DFT results

When L12 Pt3Ag (Pm-3m) (+0.8% uniaxial strain along [001]) is calculated with EAM (force field), the atomic volume is 15.1 Å^3/atom. Measurements on unstrained Pt3Ag (Pm-3m) find a volume of 14.83 Å³/atom (diffraction).
When KSb5S8 (Pc) is calculated with MS2, the atomic volume is 26.3 Å^3/atom.
We ran MACE-MPA-0 (machine-learned potential) on CaTi2O4-type MgAl2O4 and found that its atomic volume is 8.8 Å^3/atom. In the lab, MgAl2O4 (Fd-3m) shows a volume of 9.45 Å³/atom (diffraction).
When TiNi2Cu (P4/mmm) is calculated with OFR2, the atomic volume is 11.9 Å^3/atom.
When C13H10F3NO2 (P-1) is calculated with r2SCAN+rVV10, the atomic volume is 9.0 Å^3/atom.
When Mg3SnS4 (P4/mmm) is calculated with CHGNet 0.3.0 (machine-learned potential), the atomic volume is 19.6 Å^3/atom.
When Zr6FeGa2 (P-62m) is calculated with DFT-r2SCAN, the atomic volume is 19.9 Å^3/atom.
We ran DFT-PBEsol on ordered Zr0.5Ti0.5N (Pmmn) and found that its atomic volume is 10.6 Å^3/atom.
We ran DFT-PBEsol on Zn4S2SeTe (I-42m) and found that its atomic volume is 22.0 Å^3/atom.
When Nb4W2Mo3 (P-3m1) (-1% equibiaxial strain in (0001)) is calculated with DFT-r2SCAN, the atomic volume is 16.5 Å^3/atom.
We ran DFT-r2SCAN on Hf2TaRh5 (Pbam) and found that its atomic volume is 15.9 Å^3/atom.
When chalcopyrite ZnSiP2 (I-42d) (-0.8% equibiaxial strain in (110)) is calculated with DFT-PBEsol, the atomic volume is 18.5 Å^3/atom.